First-principles data

MnPdF6 (P-31c) by r2SCAN+U → crystallographic density D_x 4.53 g cm⁻³, energy above the convex hull of competing phases 45 meV atom⁻¹
ReScSi (No. 189) by r²SCAN → crystallographic density D_x 9.09 g cm⁻³, cohesive energy of the solid 6.05 eV atom⁻¹, DOS(E_F) 0.80 per eV per atom
HMn₄Ti₄ (No. 123) by r²SCAN → crystallographic density D_x 5.86 g cm⁻³, cohesive energy of the solid 3.93 eV atom⁻¹, DOS(E_F) 0.89 per eV per atom
AsHfKTe (No. 160) by GGA-PBE → crystallographic density D_x 5.97 g cm⁻³, energy above the convex hull of competing phases 73 meV atom⁻¹, cohesive energy of the solid 4.05 eV atom⁻¹
AlInSb₂ (No. 115) by GGA-PBEsol → crystallographic density D_x 5.026 g cm⁻³, mean NN distance 2.716 angstrom, cell length a 4.484 angstrom, cell length c 6.332 angstrom, ⟨d_NN⟩ (In site, 4-fold coordination) 2.805 angstrom
Na3WO4Br (P4/nmm) by r²SCAN → crystallographic density D_x 4.26 g cm⁻³, energy above the convex hull of competing phases 24 meV atom⁻¹, cohesive energy of the solid 4.85 eV atom⁻¹
Ba₂F₆HLi (No. 38) by r2SCAN+rVV10 → crystallographic density D_x 5.24 g cm⁻³, energy above the convex hull of competing phases 53 meV atom⁻¹, cohesive energy of the solid 4.89 eV atom⁻¹
BiK₂NaO₄ (No. 13) by GGA-PBE → crystallographic density D_x 4.78 g cm⁻³, energy above the convex hull of competing phases 11 meV atom⁻¹, cohesive energy of the solid 3.54 eV atom⁻¹
B₄In₅Ir₉ (No. 189) by GGA-PBE → crystallographic density D_x 13.62 g cm⁻³, cohesive energy of the solid 5.91 eV atom⁻¹, DOS(E_F) 0.37 per eV per atom
rocksalt LuS by GGA-PBEsol → crystallographic density D_x 9.205 g cm⁻³, mean NN distance 2.653 angstrom, cell length a 5.306 angstrom, ⟨d_NN⟩ (Lu site, 6-fold coordination) 2.653 angstrom; vs observed: a = 5.356 Å (diffraction)
Pt₂Te₃ (No. 167) by optB86b-vdW → crystallographic density D_x 10.24 g cm⁻³, energy above the convex hull of competing phases 115 meV atom⁻¹, DOS(E_F) 0.50 per eV per atom
ErF₄Li (No. 88) by r²SCAN → crystallographic density D_x 5.99 g cm⁻³, energy above the convex hull of competing phases -16 meV atom⁻¹; vs observed: density 5.83 g/cm³ (scheelite)